Q: What does HSE (33% exact exchange) defect energies in mass action give for MgTe with 48% ZnTe, doped with 10^17.65 cm⁻³ Li, grown at 600 °C with anion share 1 (remark: in holes, at the solubility limit)?
A: The log10 of the doping limit per cubic centimeter is 16.24.

Experimentally, InS (Pnnm) has a band gap of 1.9 eV (orthorhombic).
Task: estimate the r2SCAN0 result for orthorhombic InS.
Answer: computed band gap Eg 2.50 eV

In experiments on Sr3AlSb3 (orthorhombic, Cmce), the density is 4.58 g/cm³ (X-ray density).
Task: estimate the r2SCAN+rVV10 result for orthorhombic Sr3AlSb3 [Pnma].
Answer: density ρ 4.67 g cm⁻³, energy above the convex hull of competing phases 12 meV/atom and cohesive energy (E_coh) 3.63 eV atom⁻¹

Q: What does at 0 K, r2SCAN give for NaAuAs2I8 [C2]?
A: The largest linear electro-optic coefficient at constant strain is 31.15 pm/V, the maximum n³r (clamped) is 331.5 pm/V and the maximum clamped electro-optic figure of merit n³r/ε (ε along the field) is 41.48 pm/V.

Task: estimate the r2SCAN+rVV10 result for double perovskite Sr2AlSbO6.
Answer: density ρ 5.99 g cm⁻³, energy above the convex hull of competing phases -53 meV/atom and cohesive energy (E_coh) 5.62 eV atom⁻¹

Task: estimate the r2SCAN result for L21 ScNi2Al.
Answer: E_form -0.62 eV atom⁻¹

Q: What does r2SCAN give for orthorhombic Gd2NpO6 [Immm]?
A: The atomic volume is 12.9 Å^3/atom.

Q: What does PBEsol give for rhombohedral LaBe2Al [R3m]?
A: The density ρ is 4.30 g cm⁻³ and the DOS at the Fermi level is 0.48 per eV per atom.

In the lab, HgS (P3121) shows a volume of 23.55 Å³/atom (diffraction).
Q: What does r2SCAN+rVV10 give for cinnabar (HgS)?
A: The atomic volume is 23.8 Å^3/atom.

Task: estimate the PET-OMat-S (machine-learned potential) result for Mn2Co3Ni3 [P-4m2].
Answer: B0 131 GPa

Task: estimate the MACE-MPA-0 (machine-learned potential) result for the neutral P vacancy (next to 3 Al and 1 Ga) in trigonal AlGaP2 [P3m1] (32-atom supercell, referenced to the pure elements).
Answer: ΔEf 3.26 eV

Q: What does PET-OMat-S (machine-learned potential) give for hexagonal Ti2InN [P6_3/mmc]?
A: The atomic volume is 14.6 Å^3/atom.

Task: estimate the r2SCAN+U result for cubic KZrVF6 [F-43m].
Answer: density ρ 3.34 g cm⁻³

Q: What does PBE give for defect chalcopyrite CdIn2Se4 (remark: doubtful)?
A: The total (electronic + ionic) dielectric constant is 11.3.

Task: estimate the r2SCAN+rVV10 result for SrY2Se4 [P2/m].
Answer: average electron effective mass 0.45 m₀

Q: What does r2SCAN give for tetragonal AgGaCl4 [P-42c]?
A: The density ρ is 2.95 g cm⁻³ and the cohesive energy (E_coh) is 2.94 eV atom⁻¹.

Q: What does r2SCAN give for hexagonal W2MoC3 [P6_3/mmc]?
A: The E_form is -0.08 eV atom⁻¹.

Q: What does PBE give for the (100) surface of Mg2SnSiN4 [I-4] (11.8 Å film)?
A: The work function φ is 5.33 eV.

Experimentally, unstrained ZnO (adamantine, P63mc) has an electron mobility of 200 cm²/(V s) (300 K, Hall mobility).
Task: estimate the PBEsol on HSE06 bands + SOC result for zinc-blende ZnO (under biaxial strain of +0.75% in the (001) plane).
Answer: isotropic average of the electron mobility at T = 300 K 313.1 cm2/V·s, μn (∥ strain plane, avg., 300 K) 313.2 cm2/V·s and electron mobility μe normal to the strain plane at 300 K 312.8 cm2/V·s

Q: What does PET-MAD-S 1.6 (machine-learned potential) give for cubic HgZnP [F-43m]?
A: The minimum optical phonon frequency ω_min at the Γ point (imaginary modes negative) is 71.39 cm^-1.

Q: What does PBEsol give for trigonal HfW3Al2C2 [P3m1]?
A: The B0 is 202 GPa.

Q: What does r2SCAN+rVV10 give for monoclinic Cs4SnSeCl4 [P2_1/m]?
A: The density ρ is 3.74 g cm⁻³, the energy above the convex hull of competing phases is 92 meV/atom and the cohesive energy (E_coh) is 3.33 eV atom⁻¹.

Q: What does LDA give for MoTaW2 [P4/mmm] (on the lattice of TiTaW2)?
A: The near-Fermi-level density of states (DOS, window half-width ≈ 0.2 eV) is 0.394 states/eV per atom and the avg. Fermi velocity vF is 7.851 10⁵ m/s.

Q: What does SevenNet-l3i5 (machine-learned potential) give for rock-salt HfN [Fm-3m] (+3% strain along [001], no Poisson relaxation)?
A: The minimum optical phonon frequency ω_min at the Γ point (imaginary modes negative) is 344.0 cm^-1.